Simulation summary

Cd4BeTe5 [R3m] was studied in MACE-MPA-0+D3(BJ) (machine-learned potential) (remark: without LO-TO splitting), where its highest-frequency Γ mode without LO–TO splitting equals 469 1/cm.
RbKBrI [P4/mmm] (+1.6% biaxial strain in the (110) plane, other dimensions held) was studied in PBEsol (remark: without LO-TO splitting), where its highest-frequency Γ mode without LO–TO splitting equals 114 1/cm.
Within PET-MAD-S 1.6 (machine-learned potential), BrF<sub>2</sub>Rb [R-3m, #166] (remark: without LO-TO splitting) is found to have a highest-frequency Γ mode without LO–TO splitting of 479 1/cm.
Within LDA, CaGaMgSr [F-43m, #216] (remark: without LO-TO splitting) is found to have a highest-frequency Γ mode without LO–TO splitting of 197 1/cm.
phosphonium bromide (PH<sub>4</sub>Br) [P4/nmm, #129] was studied in MACE-MPA-0+D3(BJ) (machine-learned potential) (remark: without LO-TO splitting), where its highest-frequency Γ mode without LO–TO splitting equals 2308 1/cm.
Within r2SCAN, Ni2CuGa [P4/mmm] (on the lattice of Pt2CuGa) (remark: without LO-TO splitting) is found to have a highest-frequency Γ mode without LO–TO splitting of 156 1/cm.
Within r2SCAN, epsilon-FeSi [P213] (remark: without LO-TO splitting) is found to have a highest-frequency Γ mode without LO–TO splitting of 461 1/cm. In experiments on it, the highest zone-centre phonon is 466 cm⁻¹ (cubic, single crystal, 20 K, infrared reflectivity with Kramers-Kronig analysis).
Within r²SCAN+rVV10, AgGaSe<sub>4</sub>Sn [I-4, #82] (remark: without LO-TO splitting) is found to have a highest-frequency Γ mode without LO–TO splitting of 251 1/cm.
PdSn<sub>4</sub> [Ccce, #68] was studied in r2SCAN (remark: without LO-TO splitting), where its highest-frequency Γ mode without LO–TO splitting equals 157 1/cm.
Within HSE06, C<sub>6</sub>Hf<sub>4</sub>NbTa [C2/m, #12] (remark: without LO-TO splitting) is found to have a highest-frequency Γ mode without LO–TO splitting of 723 1/cm.
Within PBEsol, AlInSb<sub>2</sub> [P-4m2, #115] (+1.6% biaxial strain in the (001) plane, other dimensions held) (remark: without LO-TO splitting) is found to have a highest-frequency Γ mode without LO–TO splitting of 305 1/cm.
Within r²SCAN+D3(BJ), C<sub>5</sub>H<sub>7</sub>N<sub>3</sub>O<sub>3</sub> [P2<sub>1</sub>/c, #14] (remark: without LO-TO splitting) is found to have a highest-frequency Γ mode without LO–TO splitting of 3234 1/cm.
Within SevenNet-l3i5 (machine-learned potential), Ag<sub>4</sub>AuCuSn<sub>4</sub> [Pm, #6] (remark: without LO-TO splitting) is found to have a highest-frequency Γ mode without LO–TO splitting of 151 1/cm.
CMo<sub>2</sub>N<sub>4</sub>Ta<sub>3</sub> [P3m1, #156] was studied in HSE06 (remark: without LO-TO splitting), where its highest-frequency Γ mode without LO–TO splitting equals 734 1/cm.
HIN<sub>2</sub>Sr<sub>4</sub> [R-3m, #166] (on the lattice of Ba4N2HI) was studied in PBEsol (remark: without LO-TO splitting), where its highest-frequency Γ mode without LO–TO splitting equals 521 1/cm.
AsK<sub>2</sub>Li [R3m, #160] was studied in optB88-vdW (remark: doubtful: it relaxed to a cell whose proportions differ from the given one's by over 8%; without LO-TO splitting), where its highest-frequency Γ mode without LO–TO splitting equals 293 1/cm.
Within PBEsol, AsLaNZn [R3m, #160] (remark: without LO-TO splitting) is found to have a highest-frequency Γ mode without LO–TO splitting of 520 1/cm.
BaSrNb4O12 [P4/mmm] was studied in r2SCAN (remark: has imaginary modes; without LO-TO splitting), where its highest-frequency Γ mode without LO–TO splitting equals 916 1/cm.
AgO<sub>7</sub>P<sub>2</sub>Sc [C2, #5] was studied in r2SCAN (remark: without LO-TO splitting), where its highest-frequency Γ mode without LO–TO splitting equals 1106 1/cm.
AuBiCd<sub>2</sub>Sn [P3m1, #156] was studied in MACE-MPA-0 (machine-learned potential) (remark: without LO-TO splitting), where its highest-frequency Γ mode without LO–TO splitting equals 106 1/cm.
Ba<sub>3</sub>Cu<sub>2</sub>Mg<sub>2</sub>P<sub>4</sub> [P-3m1, #164] (on the lattice of Ba3Mg2Cu2As4) was studied in PET-MAD-S 1.6 (machine-learned potential) (remark: without LO-TO splitting), where its highest-frequency Γ mode without LO–TO splitting equals 318 1/cm.
MoNbW<sub>4</sub> [C2/m, #12] (+3% uniaxial strain along [010]) was studied in HISS (remark: without LO-TO splitting), where its highest-frequency Γ mode without LO–TO splitting equals 288 1/cm.
Within r2SCAN, BaCuO<sub>7</sub>P<sub>2</sub> [P-1, #2] (remark: without LO-TO splitting) is found to have a highest-frequency Γ mode without LO–TO splitting of 1214 1/cm.
Within PBEsol, AlGe<sub>2</sub>LaPt [I4mm, #107] (remark: without LO-TO splitting) is found to have a highest-frequency Γ mode without LO–TO splitting of 355 1/cm.
K2AuAsS4 [P21/m, #11] was studied in r²SCAN+rVV10 (remark: without LO-TO splitting), where its highest-frequency Γ mode without LO–TO splitting equals 450 1/cm.
Within GAM, Zr2Ir [I4/mcm] (remark: without LO-TO splitting) is found to have a highest-frequency Γ mode without LO–TO splitting of 192 1/cm.
Within PBEsol, AlCuNbRu [F-43m, #216] (remark: without LO-TO splitting) is found to have a highest-frequency Γ mode without LO–TO splitting of 286 1/cm.
C<sub>3</sub>GeNb<sub>3</sub>Sn [Pmm2, #25] (+1% biaxial strain in the (001) plane) was studied in rVV10 (remark: without LO-TO splitting), where its highest-frequency Γ mode without LO–TO splitting equals 617 1/cm.
Within r²SCAN+D4, BeCu<sub>2</sub>S<sub>4</sub>Si [I-42m, #121] (+2% biaxial strain in the (100) plane) (remark: without LO-TO splitting) is found to have a highest-frequency Γ mode without LO–TO splitting of 572 1/cm.
Br<sub>2</sub>K<sub>4</sub>NNa [R-3m, #166] was studied in MACE-MPA-0 (machine-learned potential) (remark: doubtful: it relaxed to a cell whose proportions differ from the given one's by over 8%; without LO-TO splitting), where its highest-frequency Γ mode without LO–TO splitting equals 292 1/cm.
Within PBEsol, InIr<sub>2</sub>Mg [P4/mmm, #123] (remark: without LO-TO splitting) is found to have a highest-frequency Γ mode without LO–TO splitting of 307 1/cm.
CrHfO<sub>6</sub>Ti [P4<sub>2</sub>nm, #102] was studied in r²SCAN+U (remark: has imaginary modes; without LO-TO splitting), where its highest-frequency Γ mode without LO–TO splitting equals 810 1/cm.